Formula	Symmetry	Case	Method	Remark	Result	observed
Ge3Te4	#166	-	rev-vdW-DF2	-	energy of formation -0.06 eV/atom	-
X2-Lu2O5Si	#15	-	r2SCAN+rVV10	-	shear modulus 69 GPa; Young's modulus 169 GPa	shear modulus 71 GPa (polycrystal, 295 K, impulse excitation), Young's modulus 176 GPa (polycrystal, 295 K, impulse excitation)
W-Ru-Cd compound W5RuCd	#129	-	r²SCAN	-	calculated band gap 0.00 eV	-
La2O4SeSi	#57	electron carriers	r2SCAN+SOC	The electrons are so heavy that they may hop rather than move in bands, which the calculation assumes	Seebeck coefficient at 600 K (doping 1e+18 per cm³) -794 μV/K; Seebeck coefficient at 600 K (doping 1e+19 per cm³) -595 μV/K; Seebeck coefficient at 600 K (doping 1e+20 per cm³) -398 μV/K; Seebeck coefficient at 600 K (doping 1e+21 per cm³) -204 μV/K	-
EuGeLi2O2S2	#5	-	r²SCAN	-	field gradient Vzz (O) 8.40 ×10²¹ V/m²; field gradient's asymmetry (O) 0.09; quadrupole coupling size (O) 5.20 MHz; highest NQR line (O) 1.56 MHz; field gradient Vzz (S) 13.1 ×10²¹ V/m²; field gradient's asymmetry (S) 0.03	-
HgCdO2	R-3m	electrons	r2SCAN+SOC	The undoped crystal's own electrons and holes change the coefficient by 10 μV/K or more up to 10¹⁸ per cm³ at 900 K, and the second set's often at heavier doping and lower temperature too. Those values hang on the gap, and on giving electrons and holes the same relaxation time. r2SCAN usually makes a gap too narrow. HSE06 gives these bands a gap of 1.96 eV	highest power factor over relaxation time (300 K) 2.6 ×10¹⁰ W/(m K² s); highest power factor over relaxation time (600 K) 7.2 ×10¹⁰ W/(m K² s); highest power factor over relaxation time (900 K) 13 ×10¹⁰ W/(m K² s)	-
ClSeTl3	#12	-	rVV10	-	volume 32.8 Å³/atom	-
Zr-Cu-In compound ZrCu8In3	#160	-	r²SCAN	-	mean Bader basin volume (Zr) 14.4 Å³; mean Bader basin volume (Cu) 13.3 Å³; mean Bader basin volume (In) 18.2 Å³	-
Sc2W2C3 (scandium tungsten carbide)	#12	-	r²SCAN	-	absorption of a small sphere in water (400 to 700 nm) 14 μm²/μm³; absorption of a small sphere in water (700 to 1350 nm) 6.1 μm²/μm³	-
B2MgO6Sr2	#12	-	HSE	-	complexity factor of the electrons in HSE06 1; electron mass in HSE06, in the lightest direction 0.37 mₑ; electron mass in HSE06, in the heaviest direction 0.82 mₑ; least vertical distance from the electrons' band to the next, near its edge, in HSE06 0.35 eV; assured complexity factor of the electrons in HSE06 1; assured density-of-states mass of the electrons in HSE06 0.58 mₑ	-
Ti2P (titanium phosphide)	#189	-	r²SCAN	-	absorption of a small sphere in water (400 to 700 nm) 17 μm²/μm³; absorption of a small sphere in water (700 to 1350 nm) 3.1 μm²/μm³	-
In3SeTe2	#139	-	r2SCAN+rVV10	-	bulk modulus 51 GPa	-
Li2CeCmMo4O16	#81	-	r2SCAN+U	-	energy above hull 10 meV/atom; density 5.53 g/cm³; net moment 8 μB per formula unit	-
Ta-W-Mo compound TaW2Mo	#71	at p = 8 GPa	PET-OMAD-S (machine-learned potential)	without LO-TO splitting	top optical phonon 262 cm-1	-
Ba2In2O5	Pmm2	-	r²SCAN	-	highest polar longitudinal frequency 713 cm-1	-
Mg2HfBiO6 (magnesium hafnium bismuth oxide)	#146	-	SevenNet-0 (machine-learned potential)	without LO-TO splitting	top optical phonon 616 cm-1	-
distorted perovskite HfS3Sr	-	-	r²SCAN	-	density 5.17 g/cm³; energy above competing phases 7 meV/atom; cohesive energy 5.49 eV/atom	-
Ni5GaAs2	Immm	-	r²SCAN	metallic, and in good metals electrons carry most of the heat	bulk over shear modulus 2.65; longitudinal sound speed 5.51 km/s; transverse sound speed 2.76 km/s; mean sound speed 3.10 km/s; Debye temperature 396 K; minimum lattice thermal conductivity 1.1 W/(m K)	-
RaCuFeCmO5	#99	-	r2SCAN+U	-	electrons per atom (filled shells, Cm 5f) 7.1; band centre from the valence band top (filled shells, Cm 5f) -1.33 eV; electrons per atom (filled shells, O 2p) 5.1; band centre from the valence band top (filled shells, O 2p) -3.11 eV	-
BaAuNiF6 (barium gold nickel fluoride)	#5	-	HSE	doubtful: two programs disagree under PBEsol	lattice constant b 9.514 Å	-
La2Ir2Ge (lanthanum iridium germanide)	#15	-	r²SCAN	-	elastic constant (C46) 3.1 GPa	-
Ni2O4Si spinel	-	-	r2SCAN+U	-	mean on site force constant (Ni) 223 N/m; mean on site force constant (Si) 632 N/m; mean on site force constant (O) 283 N/m	-
P4/nmm ZrS(001) on I-42m Ag2ZnSnS4(001)	-	-	r2SCAN+rVV10	this method failed a lab check: work of separation	work of separation 0.46 J/m²	-
Mo5Ni6Al	Immm	on the lattice of Fe5Ni6Al	PBEsol+DMFT	-	largest lasting moment of a d shell in the paramagnet 0.135 μB; largest instantaneous moment of a d shell 1.727 μB; mass enhancement of the quasiparticles 1.219	-